Calculated properties

When AgPb4O4Cl [P4/n] is calculated with GGA-PBE, the volume is 23.9 Å³/atom. Measurements on AgPb4O4Cl (P4/n) find a volume of 21.02 Å³/atom (diffraction).

When orthorhombic lead oxide (Pb₂O₃) [No. 31] is calculated with r2SCAN+rVV10, the density is 9.11 g/cm³, the energy above competing phases is 70 meV/atom and the cohesive energy is 4.03 eV/atom. In experiments on Pb2O3 (monoclinic, P21/c), the density is 10.05 g/cm³.

We ran r²SCAN on MgZrCl6 [Fm-3m] and found that its formation energy is -2.02 eV/atom.

We ran GGA-PBEsol on tetragonal ordered In₀.₂₅Ga₀.₂₅Al₀.₅N [No. 82] and found that its lowest optical phonon at the zone centre (negative if imaginary) is 175.2 cm⁻¹, its mean lattice thermal conductivity at 300 K is 58.75 W/(m K), its lattice thermal conductivity across the c axis at 300 K is 60.44 W/(m K), its lattice thermal conductivity along the c axis at 300 K is 55.38 W/(m K) and its mean lattice thermal conductivity at 300 K with a single isotope of each element is 60.00 W/(m K).

We ran GGA-PBE on a sheet of NbWS4 (+2% biaxial strain in its plane) and found that its density of states within about 0.2 eV of the Fermi level is 0.419 states/eV per atom, its energy relative to the unstrained cell is 11.09 meV/atom and its mean in-plane stress, positive in tension is 2.871 N/m.

When Sr3ZrHfTiO9 [Amm2] (at 20 GPa) is calculated with GGA-PBEsol, the electron effective mass is 0.52 m_e.

We ran r²SCAN on Na2LiLuI6 [C2] and found that its formation energy is -1.48 eV/atom.

We ran GGA-PBEsol on rock-salt RbCl [Fm-3m] and found that its longitudinal speed of sound in a polycrystal is 3.119 km/s, its transverse speed of sound in a polycrystal is 1.712 km/s and its elastic Debye temperature is 173.7 K. Experiment gives it a longitudinal speed of sound of 3.08 km/s (298 K), a transverse speed of sound of 1.662 km/s (rock salt, 300 K, Hill average from single-crystal stiffnesses, ultrasonic pulse) and a Debye temperature of 165 K.